{"compound": "γ-Si3N4", "space_group": "Fd-3m", "method": "PBE", "electron effective mass [mₑ]": 0.39, "expt.": "Si3N4 (amorphous): electron mass = 0.5 m_e (film, approximate value)"}
{"compound": "orthorhombic LuAlB4", "space_group": "Pbam", "method": "r2SCAN", "energy width of the hyperbolic regime [eV]": 0.07, "chroma √(a*² + b*²)": 4, "CIELAB L*": 74, "a* (+ red, − green)": 2, "CIELAB b*": 3, "minimum plasma energy over polarizations [eV]": 3.22}
{"compound": "cubic perovskite CsMgCl3", "space_group": "Pm-3m", "method": "HSE06", "calculated lowest direct bandgap [eV]": 5.84, "expt.": "CsMgCl3 (P63/mmc): band gap = 8.5 eV"}
{"compound": "delafossite AgLuO2", "method": "HSE06", "calculated lowest direct bandgap [eV]": 4.34}
{"compound": "CsNa3Cl4", "space_group": "Pm-3m", "method": "PBEsol", "D_calc [g cm⁻³]": 2.430, "average distance from each atom to its closest neighbor [angstrom]": 3.085, "a [angstrom]": 6.170, "Na–neighbour distance averaged over the 6 closest atoms [angstrom]": 3.085, "Cs–neighbour distance averaged over the 6 closest atoms [angstrom]": 3.085}
{"compound": "L12 TiPd3", "space_group": "Pm-3m", "system": "on the lattice of TiZn3", "method": "PBEsol", "room-temperature resistivity [micro-ohm cm]": 11.3}
{"compound": "rhombohedral PtZrSe2S2", "space_group": "R-3m", "method": "r²SCAN+D4", "D_calc [g cm⁻³]": 6.05}
{"compound": "tetragonal TlLaF6", "space_group": "P4/mmm", "method": "optB86b-vdW", "D_calc [g cm⁻³]": 8.19}